With r2SCAN, we obtain for NdN in P63/mmc a cell volume per atom of 19.9 Å³/atom. Experimentally, NdN (Fm-3m) has a volume of 17.08 Å³/atom (diffraction). Calculations on cubic Sr2NiIrO6 with r²SCAN+U yield a density of 7.11 g/cm³. Calculations on Ti2CoNi in I4/mmm with PET-OMat-S (machine-learned potential) yield a second-order elastic constant C44 of 58.74 GPa, a polycrystalline Poisson's ratio ν (Hill average) of 0.374, a longitudinal wave velocity of the polycrystalline aggregate of 5.458 km/s, a speed of sound (shear waves, polycrystal) of 2.449 km/s and a θ_D^el of 345.9 K. With r2SCAN, we obtain for tetragonal SrLa3Co8P8 in P4/mmm an electronic DOS at the Fermi energy of 0.54 per eV per atom. With Boltzmann equation in r²SCAN, we obtain for dolomite-type BaTi(BO3)2 in R-3 a Wigner coherence term as a fraction of the total lattice thermal conductivity at 300 K (r2SCAN, Boltzmann transport) of 19.27 %, a max/min LTC anisotropy at 300 K (DFT-r2SCAN + BTE) of 3.85, a κ_lat along the lowest-conductivity axis (T = 300 K, r²SCAN) of 0.88 W m-1 K-1, a mean relative phonon linewidth at 300 K (BTE, r2SCAN) of 4.96 % and an orientation-averaged phonon thermal conductivity at 300 K from r²SCAN Boltzmann transport calculations of 2.55 W m-1 K-1. Calculations on tetragonal Y4Ru3Rh in P4/mmm with r2SCAN yield a nearest-neighbour Y–Ru distance of 2.93 Å and a nearest-neighbour Y–Rh distance of 2.95 Å. Calculations on double perovskite NaLa2OsO6 with HSE06 yield a magnetic moment of 0.00 Bohr magnetons per atom. Calculations on orthorhombic Nb3Mo2Rh in Cmmm with r2SCAN yield an electronic DOS at the Fermi energy of 0.54 per eV per atom. With r²SCAN+rVV10, we obtain for monoclinic Rb4Hf3S14 in C2/c a calculated direct gap E_g,dir with spin-orbit coupling included of 2.19 eV. Calculations on half-Heusler ScPtSb with a search for surface states (r²SCAN) (remark: may differ on a face or cut of like energy) yield a calculated band gap narrowing due to unoccupied surface states of 0.48 eV, a calculated extension of filled surface states into the gap from the valence band edge of 0.11 eV and a calculated combined extension of occupied and unoccupied surface states into the gap of 0.58 eV. Calculations on tetragonal Sr3P2 in I-42d (at 300 K) with r²SCAN+rVV10 yield a phonon frequency below which 50% of the heat is carried of 34 1/cm and a phonon frequency below which 90% of the heat is carried of 68 1/cm. With r2SCAN, we obtain for the random-alloy phase of Cu1.5Ag0.5O in Pn-3m an average Cu–O nearest-neighbor distance of 1.83 Å and an average Ag–O nearest-neighbor distance of 2.12 Å. Calculations on tetragonal Pd5PtAg4 in P4/mmm with r2SCAN yield an ε″ (interband, 0.5 eV) of 48, an ε″ (interband, 0.75 eV) of 36, an ε″ (interband, 1 eV) of 28, an ε″ (interband, 1.25 eV) of 23, an ε″ (interband, 1.5 eV) of 20 and an ε″ (interband, 2 eV) of 15. Calculations on monoclinic SnSi2Te6 in C2/c (temperature: 300, bands: hse06, carriers: holes, doping: 19) with perturbation theory (r²SCAN) yield an ε_∞ used in AMSET of 10.0. With HSE06, we obtain for Sn3Si2GeN8 in Cm (at 2.5 GPa) a calculated smallest direct gap of 2.478 eV and an orientationally averaged effective hole mass (harmonic average) of 0.695 m₀. Calculations on Cs2PbSnI6 in P4/mmm with r²SCAN+rVV10 yield a cell volume per atom of 48.0 Å³/atom. Calculations on Mo3Ge2Si4 in C222 with PBEsol yield an enthalpy of formation of -0.43 eV/atom. Calculations on the Ti(10-10)/Rb2S5(001) interface with r²SCAN+rVV10 (remark: this method failed a lab check: work of separation) yield an interfacial work of separation of 4.49 J/m². With r2SCAN, we obtain for TiCuZn2 in F-43m a PDOS(E_F) of titanium 3d orbitals per eV per atom of Ti of 1.23, a PDOS(E_F) of copper 3d orbitals per eV per atom of Cu of 0.12 and a PDOS(E_F) of zinc 3d orbitals per eV per atom of Zn of 0.012. Calculations on CsAs4F13 in I-4 with r2SCAN yield an energy above the convex hull of 0.0 meV per atom, an atomisation energy per atom of 3.71 eV/atom and a density of 3.70 g/cm³. With r²SCAN+rVV10, we obtain for monoclinic YBiTe3 in P21/m (remark: without LO-TO splitting) a highest phonon wavenumber at q = 0 (without LO–TO splitting) of 183 1/cm. Calculations on rhombohedral RbLaO2 in R-3m with r2SCAN yield a highest principal lattice thermal conductivity (LTC) at 300 K from an r2SCAN phonon BTE calculation of 5.45 W m-1 K-1. Calculations on a sheet of GaAlSeS in P3m1 (1 layer) with PET-OMAD-S+D3(BJ) (machine-learned potential) yield a cleavage energy E_cl of 0.46 J/m². With r²SCAN+U, we obtain for monoclinic MgMnGe2O6 in C2/c a shear modulus μ of 62.5 GPa, an E of 160 GPa, a negative ratio of transverse to axial strain of 0.28, a density of 4.67 g/cm³, a hydrostatic bulk modulus of 117 GPa and an A_U of 0.41. With r²SCAN+rVV10, we obtain for monoclinic CsAuS3 in C2/c a cell volume per atom of 28.1 Å³/atom. Calculations on orthorhombic K40Cu7GaO16Se8 in Imm2 with HSEsol yield a calculated bandgap energy of 1.98 eV. Calculations on TiRu2 in P-6m2 with r2SCAN yield a cell volume per atom of 14.3 Å³/atom. With HSE06, we obtain for Zn4InGaO7 in P63/mmc (-1.2% biaxial strain in the (0001) plane) a calculated smallest direct gap of 2.788 eV. Calculations on orthorhombic ordered Sc0.5In0.25Al0.25N in Cmmm (-3% biaxial strain in the (100) plane, other dimensions held) with r2SCAN yield an energy difference ΔE with respect to the unstrained lattice of 36.25 meV per atom and an avg. in-plane stress (+ = tension) of -18.34 GPa. Calculations on tetragonal Sc4RuAu3 in P4/mmm with r2SCAN yield an ε″ (interband, 3 eV) of 9.0 and an ε″ (interband, 5 eV) of 8.8. With r²SCAN+rVV10, we obtain for the GeAsSe(001)/ferroelectric orthorhombic HfO2(100) interface, fit 2 an interfacial work of separation of 0.482 J/m², a shortest nearest-neighbour distance across the interface of 2.98 Å and an interface dipole of -0.870 eV. With SevenNet-0 (machine-learned potential), we obtain for AuInTeSe in P4mm (remark: without LO-TO splitting) a highest phonon wavenumber at q = 0 (without LO–TO splitting) of 162 1/cm.